At the DFT (r2SCAN) level, KIn3O2F6 (P-3m1, no. 164) shows a formation energy of -2.55 eV/atom.

At the r2SCAN, against HSE06's band edges level, a N dopant on an O site in calcium ferrite-type MgAl2O4 (Pnma, no. 62) shows a donor ionization energy ΔE_D from the conduction band edge of 6.05 eV, a depth of the deepest N level of 2.11 eV and an E_A − E_V of 2.11 eV.

According to DFT (r2SCAN), MnFe3SiB4 (P4_2mc, no. 105) has a ρ_calc of 6.42 g/cm^3, an atomization energy per atom of 5.41 eV/atom and an electronic DOS g(E_F) of 0.411 per eV per atom.

According to DFT (r2SCAN), CuB2P5 (I-42m, no. 121) has a magnetic moment per atom of 0.00 Bohr magnetons per atom.

According to LAK, the Mg-Zr-Rh compound MgZr2Rh (P4mm, no. 99) (P = 3 GPa) has a D(E) averaged from about 0.2 eV below to about 0.2 eV above E_F of 0.463 states/eV per atom and an average Fermi velocity of 4.131 10⁵ m/s.

At the hybrid DFT (HSE06) level, the (010) surface plane of yttrium zinc silicide (Y3Zn2Si4) (C2/m, no. 12) (slab thickness = 8.1 Å) (remark: doubtful: it includes the strain energy of another functional's geometry) shows a surface energy per unit area of 1.26 J/m².

According to PBEsol+DMFT at 600 K with a fixed double counting, calcium iron rhodium oxide (Ca2FeRhO6) (P2_1/c, no. 14) (double counting: fixed, bands: pbesol, kelvin: 600) has a proportion of states on the magnetic ions at the poorer edge of the DMFT band gap, defined as 0 if the gap is absent or set by a broad band of 0.00 %.

According to DFT (r2SCAN), Ti4B2O11 (P2/c, no. 13) has a bulk modulus K of 157 GPa.

At the r2SCAN with HSE06 band edges level, a Sn self-interstitial in ordered chalcopyrite ZnSnP2 (growth conditions most conducive to defect formation) shows a formation energy E_f of the defect with charge +4 for a Fermi level at the top of the valence band of 1.76 eV, a formation energy E_f of the defect with charge +3 for a Fermi level at the top of the valence band of 2.02 eV, a formation energy E_f of the defect with charge +1 for a Fermi level at the top of the valence band of 3.28 eV and a formation energy E_f of the defect with charge 0 for a Fermi level at the top of the valence band of 3.73 eV.

At the hybrid DFT (HSE06) level, cesium cadmium chloride (Cs3CdCl5) (I4/mcm, no. 140) shows an electronic dielectric constant of 2.60, an index of refraction (n) of 1.61, a birefringence Δn of 0.002, a sub-gap reflectivity R of 0.055 and an electronic polarizability volume of 25.8 Å³ per formula unit.

At the hybrid DFT (HSE06) level, sodium indium gallium oxide (Na3In2GaO6) (P-31m, no. 162) (uniaxial strain ε = +1% along [0001]) shows a theoretical bandgap of 3.73 eV.

At the r2SCAN+SOC level, an In dopant on a Mg site (site 2 of 2) in Ba-Ca-Mg compound Ba5CaMg4 (P4/mmm, no. 123) (1-in-16 replacement) (remark: doubtful: it includes the strain energy of another functional's geometry) shows a substitution energy of -1.10 eV.

According to r2SCAN with HSE06 band edges, Al vacancy in Ca3Al2N4 (C2/c) has a no. of unpaired electrons for defect charge +3 of 0.00, a no. of unpaired electrons for defect charge +2 of 1, a no. of unpaired electrons for defect charge -1 of 2, a no. of unpaired electrons for defect charge -2 of 1 and a no. of unpaired electrons for defect charge -3 of 0.00.

At the r2SCAN+U level, zirconium vanadium oxide (ZrVO4) (P2_1/c, no. 14) shows an energy offset ΔE to the next same-spin valence band of 0.00 eV.

At the r2SCAN+U level, RbTlPuCl6 (Cc) shows a magnetic moment per atom of 0.44 Bohr magnetons per atom.

At the r2SCAN+SOC level, Cu2CdGeTe2S2 (C2) (remark: The undoped crystal's own electrons and holes change the coefficient by 10 μV/K or more up to 10¹⁸ per cm³ at 600 K and up to 10¹⁹ at 900 K, and the second set's often at heavier doping and lower temperature too. Those values, of which some even have their sign reversed, hang on the gap, and on giving electrons and holes the same relaxation time. r2SCAN usually makes a gap too narrow. HSE06 gives these bands a gap of 0.97 eV) shows a Seebeck coefficient S of the undoped material at 300 K of -396 μV/K, a Seebeck coefficient S of the undoped material at 600 K of -220 μV/K and a Seebeck coefficient S of the undoped material at 900 K of -151 μV/K.

At the DFT (r2SCAN) level, Ca5(PO4)3Br (P63/m) (at 300 K) shows a frequency ω at which the normalized cumulative κ_L of 100 nm grains reaches 50% of 63 cm^-1 and a frequency ω at which the normalized cumulative κ_L of 100 nm grains reaches 90% of 218 cm^-1.

According to hybrid DFT (HSE06), rhombohedral BaBiO3 has an atomic volume of 16.4 A^3/atom. When BaBiO3 (R-3) is measured, the volume is 16.58 Å³/atom (diffraction).

According to DFT (PBEsol), MgCu2SiS2Se2 (Fmm2, no. 42) has a Voigt–Reuss–Hill shear modulus of 26.73 GPa, a Young's modulus E in the Hill approximation of 71.73 GPa, a ν_VRH of 0.342, a speed of sound (longitudinal, polycrystalline) of 5.139 km s⁻¹, a polycrystalline shear wave velocity of 2.518 km s⁻¹ and a Θ_D (elastic) of 311.4 K.

At the DFT (r2SCAN) level, the Co-Pd compound Co3Pd2 (I4/mmm, no. 139) shows a theoretical bandgap of 0.00 eV.

At the DFT (r2SCAN) level, Sr3Ca2Ag4 (C2/m) shows a 11 component of the elastic stiffness tensor in Voigt notation of 33.0 GPa, a 12 component of the elastic stiffness tensor in Voigt notation of 23.4 GPa, a 13 component of the elastic stiffness tensor in Voigt notation of 18.1 GPa, a 22 component of the elastic stiffness tensor in Voigt notation of 44.0 GPa, a 23 component of the elastic stiffness tensor in Voigt notation of 27.2 GPa and a 33 component of the elastic stiffness tensor in Voigt notation of 33.8 GPa.

At the r2SCAN+rVV10 level, IrSe2Br12 (C2/m, no. 12) shows an Ir local moment of 0.50 μB.

According to DFT (r2SCAN), aluminum titanium niobium oxide (AlTiNbO6) (P4_2nm, no. 102) (remark: has imaginary modes) has a most negative phonon frequency of -94 cm^-1 and a maximum phonon wavenumber of 844 cm^-1.

According to HISS+SOC, the (010) surface plane of calcium cadmium antimonide (Ca2CdSb2) (Pnma, no. 62) (slab thickness = 6.9 Å) (remark: doubtful: it includes the strain energy of another functional's geometry) has a surface energy per unit area of 0.85 J/m².